[MACE-MPA-0+D3(BJ) (machine-learned potential)] cubic Na2S, +1% biaxial strain in the (001) plane: atomic volume = 22.8 A^3/atom; vs measured: unstrained Na2S (Fm-3m): volume = 23.39 Å³/atom (diffraction)
[GGA-PBEsol] ordered Cd0.5Zn0.5 (Fd-3m): atomic volume = 18.2 A^3/atom
[r²SCAN] Li3Mg2SbTe2 (I-4m2): atomic volume = 26.6 A^3/atom
[r²SCAN] BaCrH8 (I-4m2): atomic volume = 10.1 A^3/atom
[r²SCAN] ordered Ba0.5Sr0.5NbO3 (Fm-3m): atomic volume = 13.5 A^3/atom
[r²SCAN] Ba2NCl (R-3m): atomic volume = 27.7 A^3/atom
[r²SCAN] Cu2ZnTiS4 (Pmn2_1): atomic volume = 18.9 A^3/atom
[r2SCAN+U] Ba2Fe6O11 (R3): atomic volume = 14.7 A^3/atom; vs measured: Ba2Fe6O11 (Pnnm): volume = 13.97 Å³/atom (diffraction)
[r2SCAN+U] LaMn7O12 (C2/m): atomic volume = 10.5 A^3/atom
[r2SCAN+rVV10] KGeCl3 (R3c): atomic volume = 28.6 A^3/atom
[r2SCAN+rVV10] Mo2ReO8 (C2/m): atomic volume = 13.5 A^3/atom
[r2SCAN+rVV10] CsZnPSe4 (I222): atomic volume = 32.6 A^3/atom
[r2SCAN+rVV10] Cs3As7 (P-1), no spin: atomic volume = 36.7 A^3/atom; vs measured: Cs3As7 (Pbca): volume = 36.98 Å³/atom (diffraction)
[r2SCAN+rVV10] BaMg4Si2 (Cmmm): atomic volume = 23.5 A^3/atom
[r2SCAN+rVV10] Fr4CdP2 (Pnnm): atomic volume = 45.9 A^3/atom
[MACE-MPA-0 (machine-learned potential)] Pb2GeSe3 (P3m1): atomic volume = 27.5 A^3/atom